Calculated properties

Compound, Space group, Theory, Volume per atom [Å3/atom], experiment
Mo2 O11 P2, P21/m, r2SCAN, 13.3, Mo2 O11 P2 (Pnma): volume 13.79 Å³/atom (diffraction)